Calculated properties

[DFT-PBEsol] Cu3 Ta4 (space group P6/mmm, hexagonal): logarithmic average phonon frequency ω_log = 13.2 meV, London penetration depth λ_L in the clean limit = 62 nm, ξ_0 (clean limit) = 196 nm, relative spread of the superconducting gap Δ_k across the Fermi surface = 55 %, twice the first moment of the Eliashberg function α²F(ω) = 127 meV²
[r²SCAN with spin-orbit coupling] Cu1 I1 Te1 Zn1 (space group R3m, rhombohedral): E_g (r2SCAN+SOC) = 1.32 eV
[r²SCAN+D4] O4 Pt1 U1 (space group Immm, orthorhombic): heat of formation = -2.27 eV per atom
[DFT-PBE] LaPtSi (space group I41md): heat of formation = -1.15 eV per atom
[DFT-r2SCAN] Al1 Mo1 W1 (space group I4mm, tetragonal), (100) surface, 6.5 Å slab: avg. NN distance r_NN = 2.546 Å, z_max − z_min of the slab's atomic positions = 5.240 Å, minimum nearest-neighbour distance = 2.467 Å
[DFT-PBEsol] AlB2-type ScB2 (space group P6/mmm, hexagonal), (10-10) plane strained biaxially by +1.6%, remaining dimensions unchanged: electronic density of states near the Fermi level (within about 0.2 eV) = 0.316 states/eV per atom, mean carrier speed at the Fermi energy = 5.977 10⁵ m/s, isotropically averaged Drude plasma energy = 5.573 eV, bulk resistivity × MFP, directional mean = 9.848 10⁻¹⁶ Ω m², strain-induced change in total energy = 7.942 meV/atom, ⟨σ_∥⟩ (tension positive) = 7.799 GPa
[r²SCAN+rVV10, averaged at 300 K] CdSiAs2 (space group Pna21): direction-averaged hole mass = 0.37 m_e
[PBEsol+DMFT at 600 K with a fixed double counting] Be3 Co1 Mo2 (space group P63/mmc, hexagonal): magnetic-ion contribution to the states at the poorer edge of the DMFT gap (0 if there is no gap or a wide band sets it) = 0.0 %
[DFT-r2SCAN] Be3 Fe1 (space group Pm-3m, cubic): K_0 = 154 GPa
[r²SCAN+rVV10] rock-salt BaS (space group Fm-3m): largest Brillouin scattering figure of merit n⁷p²/ρv = 347.1 10⁻⁹ m² s/kg, pressure coefficient of the mean refractive index = 10.92 10⁻³ per GPa, maximum stress-optic constant C = 13.9 per TPa, maximum M_2 (longitudinal acoustic mode) = 8.98 10⁻¹⁵ s³/kg
[r²SCAN+rVV10] Cu1 I1 (space group P-3m1, trigonal): conduction-band density of states effective mass = 0.25 m_e, m*_e along the lightest axis = 0.18 m_e, effective electron mass m_n* in the direction of largest mass = 0.31 m_e, energy of the next band above the CBM at the same k-point, relative to the CBM = 1.42 eV, hole density-of-states effective mass = 3.87 m_e, hole effective mass in the lightest direction = 1.99 m_e; vs observed: Cu1 I1 (F-43m): electron mass 0.3 m_e (quoted handbook value), hole mass 1.4 m_e (from emission band temperature shift, exciton-electron collision emission)
[GW (G0W0@r²SCAN)] Be1 F3 Na1 (space group P213, cubic), start: r²SCAN: calculated electronic band gap = 12.23 eV